r2SCAN run on MgAg5Ga2 (I4/mmm) finished: bulk resistivity times mean free path along the axis where the product is largest = 10.1 ×10⁻¹⁶ Ω m²
r2SCAN run on (H3O)K(HSO4)2 (P21/c) finished: mean net atomic charge of K from Bader analysis = 0.91 e, mean net atomic charge of H from Bader analysis = 0.68 e, mean net atomic charge of S from Bader analysis = 4.06 e, mean net atomic charge of O from Bader analysis = -1.38 e
r2SCAN run on Sc8MgNi2 (C2/m) finished: mean net atomic charge of Sc from Bader analysis = 0.79 e, mean net atomic charge of Mg from Bader analysis = -0.91 e, mean net atomic charge of Ni from Bader analysis = -2.71 e
PET-OMat-S (machine-learned potential) run on PtTe2 (P-3m1), +1% uniaxial strain along [11-20] finished: lowest optical phonon frequency at Γ (imaginary shown as negative) = 106.5 cm⁻¹
r2SCAN run on Ca2MgMoO6 (P21/c) finished: Mg quadrupolar coupling constant C_Q (absolute value) = 1.37 MHz, highest zero-field quadrupole resonance frequency of the Mg nuclei = 0.406 MHz, principal component of the electric field gradient at the molybdenum site = -1.48 ×10²¹ V/m², EFG asymmetry (Mo) = 0.36, Mo quadrupolar coupling constant C_Q (absolute value) = 0.786 MHz, highest zero-field quadrupole resonance frequency of the Mo nuclei = 0.230 MHz
r2SCAN run on Sc6Rh5Ge (Immm) finished: width of the hyperbolic region = 0.00 eV, ⟨ε_2^inter⟩ (800–2500 nm) = 46
r2SCAN run on Nb3SiC (Cmcm) finished: percentage change in lattice constant a for a volume change of 1% = 0.31, percent change in lattice parameter b per 1% change in volume = 0.44, Δc/c (%) per 1% ΔV/V = 0.26
r2SCAN run on ordered Zr0.5Ti1.5Mn (P4/mmm) finished: colour parameter L* = 78, CIELAB a* (+ red, − green) = 0.00, CIELAB b* (+ yellow, − blue) = 0.00, C*_ab = 1
r²SCAN+SOC run on C30H28N2O14Zn3 (P-1) finished: spin splitting of the valence band = 0.00 meV, valence-band spin-splitting coefficient α = 0.00 eV Å, spin splitting of the conduction band = 0.00 meV, linear spin-splitting coefficient of the conduction band = 0.00 eV Å
HSE06 run on rutile (TiO2) finished: mean atomic volume = 10.3 Å3/atom [experiment: volume = 10.39 Å³/atom (300 K, diffraction)]
r²SCAN+rVV10 run on Y8PtGe3Te4 (R-3m) finished: calculated energy band gap = 0.00 eV
r2SCAN run on HfTaGa6 (P4/mmm) finished: bulk resistivity times mean free path along the axis where the product is largest = 35.4 ×10⁻¹⁶ Ω m²
r2SCAN run on InHfIrO6 (P42nm) finished: average on-site plus induced spin moment μ_s per Ir = 2 Bohr magnetons
r2SCAN run on RbCuInF6 (Imma) finished: NN Cu–F separation = 1.85 Å, NN In–F separation = 2.06 Å, NN Rb–F separation = 2.93 Å
r²SCAN+rVV10 run on hexagonal NbAu2(10-10) on orthorhombic LaOS(110) finished: shortest distance across the interface = 1.91 Å, interfacial dipole shift = 1.82 eV
r2SCAN run on ScTaO4 (Pnc2) finished: upper bound on the polarization switching barrier = 65.4 meV per atom, upper bound on the polar well depth = 48.0 meV per atom, nonpolar reference energy per atom above the polar state = 48.0 meV per atom